DFT results

Compound, Space group, Case, Theory, Remark, Result, experiment
orthorhombic PbC₂O₄·2H₂O, "Pnma, no. 62", "(011)-oriented surface, terminated by H (out of OH) over O (out of OH) and H, from the bulk band edges", r2SCAN+rVV10, -, CBM depth below vacuum 2.74 eV, -
rhombohedral Na₄MnIn₃Se₈, "R3̄m, no. 166", -, r2SCAN+SOC, -, spin magnetisation 0.12 T, -
monoclinic SnW₂O₈, "P2/c, no. 13", -, r2SCAN meta-GGA, -, specific heat at constant volume at 298 K 0.319 J/g·K, -
monoclinic MgPtAu₄, "C2/c, no. 15", -, r2SCAN meta-GGA, -, mean atoms-in-molecules (AIM) charge on Mg 1.65 e; mean atoms-in-molecules (AIM) charge on Pt -0.41 e; mean atoms-in-molecules (AIM) charge on Au -0.31 e, -
monoclinic Hf₂Pd₃, "C2/m, no. 12", -, r2SCAN meta-GGA, -, Hf 5d partial density of states at the Fermi level per eV per Hf atom 0.58; Pd 4d partial density of states at the Fermi level per eV per Pd atom 0.13, -
cubic TiS₂, -, -, r2SCAN meta-GGA, -, shear modulus μ 34.3 GPa; Young's modulus 84.8 GPa; transverse contraction ratio 0.24; theoretical density 3.15 g/cm3; modulus of hydrostatic compression 53.9 GPa; elastic anisotropy (universal index) 0.38, "TiS2 (P-3m1): density 3.28 g/cm³, bulk modulus 45.9 GPa (by x-ray diffraction under pressure)"
monoclinic SnSe, "P2₁/m, no. 11", -, r2SCAN+rVV10 shifted to the HSE06 gap, -, calculated blueshift of the absorption onset from the bandgap 0.59 eV; direct-transition absorption onset at α = 10 × 10⁴ cm⁻¹ 1.70 eV; direct optical absorption coefficient α at λ = 589 nm 44 per μm; theoretical maximum power conversion efficiency of a 0.5 μm thick solar cell from direct absorption 11.8 %, -
CuAl2-type Cr₂B, -, -, r2SCAN meta-GGA, -, elastic stiffness C11 560 GPa; elastic stiffness C12 180 GPa; elastic stiffness C13 204 GPa; elastic stiffness C33 530 GPa; elastic stiffness C44 224 GPa; elastic stiffness C66 231 GPa, -
Ru2CrGe, Fm-3m, -, r2SCAN meta-GGA, "may be too low, without LO-TO splitting", largest phonon frequency in the Brillouin zone 340 1/cm, -
tetragonal MgCd₄S₅, "I4̄, no. 82", "(132)-oriented surface, terminated by MgCd₄S₅ over MgCd₄S₅, from the bulk band edges", r2SCAN+rVV10, -, CBM depth below vacuum 4.39 eV, -
trigonal Nb₂Mo₂S₅Se₃, "P3m1, no. 156", under 3 GPa, r2SCAN+D3(BJ), -, cell length a 3.307 angstrom; theoretical density 5.861 g/cm3; average distance from each atom to its closest neighbor 2.463 angstrom; mean bond length between the Mo site and its 6 nearest neighbours 2.449 angstrom, -
Ca5Ag2Sn5, C2/m, -, r2SCAN meta-GGA, -, EFG V_zz (Ag) -2.38 ×10²¹ V/m²; η_Q(Ag) 0.95, -